First-principles data

| compound | symmetry | case | theory | remark | result | measured |
|---|---|---|---|---|---|---|
| glassy Hf2Si2N2O5 | - | substitutional tin on the silicon site, mean over sites | HSE06 hybrid DFT | this method missed its lab check in oxides; a learned potential made the glass; often inside a band | vertical charge transition level above the VBM, charge -1 to -2 3.89 eV; E_CBM − ε_vert(-1→-2) 0.49 eV | - |
| titanium iridium oxide (TiIrO4) | P2/c | - | r2SCAN meta-GGA | - | density 8.03 g/cc; energy relative to the most stable decomposition products 118 meV/atom; cohesive energy 5.88 eV per atom; density of states at the Fermi energy 0.17 per eV per atom | - |
| Ag2In2SiS6 | Cc | - | r2SCAN meta-GGA | - | rms atomic displacement of silver per Cartesian direction at 0 K 0.057 Å; rms atomic displacement of indium per Cartesian direction at 0 K 0.043 Å; rms atomic displacement of silicon per Cartesian direction at 0 K 0.049 Å; rms atomic displacement of sulfur per Cartesian direction at 0 K 0.055 Å | - |
| S1 Si1 Zr1 | P4/nmm | - | GGA-PBEsol | - | bulk modulus K 141 GPa | bulk modulus = 141 GPa (tetragonal PbFCl-type, high-pressure synchrotron XRD) |
| Ba2CaCdC4O12 | Pm | - | SevenNet-l3i5+D3(BJ) (machine-learned potential) | doubtful: the cell is unstable against strain in DFT | Hill-averaged shear modulus GH 23.50 GPa; E_VRH 62.48 GPa; VRH Poisson's ratio 0.330; longitudinal sound speed in the polycrystalline material 4.734 km s⁻¹; vt (polycrystal) 2.387 km s⁻¹; θD from elastic constants 335.2 K | - |
| intermetallic KBi2 (0 0 1) surface | P4/nmm | - | r²SCAN+rVV10 | - | surface energy 0.19 J/m² | - |
| O7 P2 Sb1 | P21 | - | HSE06 hybrid DFT | - | maximum absolute site-projected moment within Sb spheres 0.18 μ_B | - |
| Cu1 La5 Ni4 O20 Sr5 | P1 | - | r²SCAN+U | - | n(Ni 3d) per atom summed over filled states 8.1; centre of gravity of the occupied Ni 3d states with respect to the Fermi energy -3.78 eV; n(O 2p) per atom summed over filled states 5.0; centre of gravity of the occupied O 2p states with respect to the Fermi energy -2.60 eV | - |
| amorphous Al2O3 | - | Br on O's site, mean over sites, Fermi level at the valence band's top, against solid Br2 and O2 molecules | r2SCAN meta-GGA | the same calculation in HSE06 failed its lab check; a learned potential made the glass | formation energy in charge state +1 3.43 eV; formation energy in charge state 0 7.61 eV; formation energy in charge state -1 11.38 eV | - |
| intermetallic V5Cr3 | P4/mmm | - | r2SCAN meta-GGA | - | Curie point 486 K; mean-field transition temperature TMF 811 K; Curie–Weiss temperature -685 K; spin wave (SW) bandwidth WSW 480 meV | - |
| scandium nickel germanide (ScNi2Ge2) | P4/nmm | - | r2SCAN meta-GGA | - | ε1 at 633 nm 0.28; imaginary part of the dielectric constant at a wavelength of 633 nm 16 | - |
| HfMoN | P4/nmm | - | r²SCAN, harmonic | - | ω_max (r2SCAN) 589 1/cm; min. cell-doubling phonon freq. (r2SCAN, imaginary as negative) 60 1/cm; r2SCAN first phonon gap ω_top/ω_bottom (no gap = 1) 1.35; volumetric lattice heat capacity CV/V at 298 K from r2SCAN harmonic phonons 2.61 MJ/(m³·K) | - |
| Sb2S3 | P-1 | sheet, 2 layers | rVV10 | - | cleaving energy 0.39 J/m² | - |
| C24H16HgMn2N4S6Sb2 | P-1 | - | r²SCAN+rVV10 | - | EFG Vzz (Mn) 3.01 ×10²¹ V/m²; EFG asymmetry parameter η at the Mn site 0.73; absolute value of the nuclear quadrupole coupling constant of manganese 24.0 MHz; position of the highest-frequency peak in the manganese NQR spectrum 6.65 MHz; EFG Vzz (Sb) -32.1 ×10²¹ V/m²; EFG asymmetry parameter η at the Sb site 0.45 | - |
| Ge2 O6 Pt1 | P42/mnm | - | r2SCAN meta-GGA | - | ΔEf -1.42 eV per atom | - |
| intermetallic Mn2Au (0 0 1) surface | I4/mmm | Mn termination above Au | r2SCAN meta-GGA | - | magnetic moment within the atomic spheres of the uppermost Mn atoms 4.27 μ_B | - |
| Li3Sr2PaSe6 | C2/m | - | HSE06 hybrid DFT | - | calculated bandgap energy 2.75 eV | - |
| sodium cadmium vanadium oxide (NaCdVO4) | Cmcm | (1 1 0) surface plane, O termination above V, Na and 2 O, from the bulk band edges | HSE06 hybrid DFT | - | surface electron affinity (EA) 3.20 eV | - |
| rubidium palladium zirconium sulfide (Rb2Pd3ZrS6) | Fmmm | - | r²SCAN shifted to the HSE06 gap | - | calculated absorption onset energy minus bandgap 0.51 eV; photon energy hν at the 10 per micron onset of direct absorption 2.84 eV; direct optical absorption coefficient α at λ = 589 nm 0.00 per μm; η_max of an ideal 0.5 μm thick solar cell (direct transitions only) 8.1 % | - |
| potassium hafnium hydride (K2HfH6) | P-62m | substitutional zirconium on the hafnium site, in equilibrium with the phases into which the crystal would decompose | r²SCAN with HSE06 band edges | further charges may be stable | formation energy in the 0 charge state with the Fermi level at the valence band maximum 0.36 eV; formation energy in the -1 charge state with the Fermi level at the valence band maximum 5.17 eV; formation energy in the -2 charge state with the Fermi level at the valence band maximum 10.95 eV | - |
| tetragonal LaNbO4 | - | - | r2SCAN meta-GGA | - | EFG Vzz (La) -5.37 ×10²¹ V/m²; EFG asymmetry parameter η at the La site 0.00; absolute value of the nuclear quadrupole coupling constant of lanthanum 26.8 MHz; position of the highest-frequency peak in the lanthanum NQR spectrum 5.73 MHz; EFG Vzz (Nb) 6.90 ×10²¹ V/m²; EFG asymmetry parameter η at the Nb site 0.00 | LaNbO4 (C2/c): field gradient asymmetry = 0.44 (for La, by nuclear magnetic resonance, on a powder), quadrupole coupling = 36 MHz (for La, for ¹³⁹La, by nuclear magnetic resonance, on a powder) |
| scandium zinc nitride (Sc3ZnN) | Cmmm | - | r2SCAN meta-GGA | - | C11 204 GPa; C12 30.2 GPa; C13 56.0 GPa; C22 199 GPa; C23 61.4 GPa; C33 212 GPa | - |
| sodium molybdenum oxide (NaMoO2) | P63/mmc | - | r²SCAN+U | - | G 48 GPa; Young's modulus (Y) 125 GPa | - |
| barium chromium palladium arsenide (BaCrPdAs2) | I-4m2 | - | r2SCAN meta-GGA | - | volume 22.5 Å³/atom | - |
| intermetallic ScZrCo2 | Fm-3m | - | r2SCAN meta-GGA | - | plasma frequency ωp 4.58 eV; Fermi-surface rms average of vF 5.61 ×10⁵ m/s; product of resistivity and mean free path 13.4 ×10⁻¹⁶ Ω m²; charge-current spin polarization Pj 60 % | - |
| intermetallic FeNi | C2/m | - | r2SCAN meta-GGA | - | interband ε2 at 3 eV 16; interband ε2 at 5 eV 5.5 | - |
| C4H6N8S2 | P21/c | C vacancy, site 4e at 0.4 0.07 0.14 | r²SCAN+rVV10 with HSE06 band edges | - | E_ZPL (hole capture, initial charge -1) 3.57 eV; lattice reorganization energy λ (h⁺ capture, initial q = -1) 1.35 eV; avg. phonon energy (h⁺ capture at q = -1) 35 meV; Huang–Rhys factor S (lower bound, hole capture, q = -1) 39.0; classical activation energy for non-radiative capture of a hole by the defect with charge -1 0.91 eV; vertical emission energy for radiative hole capture by the -1 state 2.22 eV | - |
| intermetallic Mg2TiAl | P4/mmm | - | HSE06 hybrid DFT | - | frequency of the lowest Γ-point optical mode (negative values denote imaginary frequencies) 224.3 1/cm | - |
| Si2N2O | Cmc21 | C on N's site next to C on N's site | HSE06 hybrid DFT | - | metastable (+/2+) CTL above the VBM 0.84 eV; metastable (+/2+) CTL below the CBM 5.77 eV; metastable (0/+) CTL above the VBM 0.37 eV; metastable (0/+) CTL below the CBM 6.23 eV | - |
| LaIr4Ge2 | P42/mnm | - | r2SCAN meta-GGA | - | G 82.1 GPa; Young's modulus (Y) 217 GPa; Poisson's ratio σ 0.32; density 14.7 g/cc; bulk modulus B 204 GPa; universal anisotropy index (5G_V/GR + KV/KR − 6) 0.92 | - |
| francium molybdenum fluoride (Fr2MoF5) | P4/mmm | - | r²SCAN+U | - | energy above the convex hull 0.0 meV/atom; density 5.42 g/cc; heat of formation with spin-orbit effects included -2.928 eV per atom | - |
| intermetallic Nb2TiMo | F-43m | - | r2SCAN meta-GGA | - | bulk modulus K 179 GPa | - |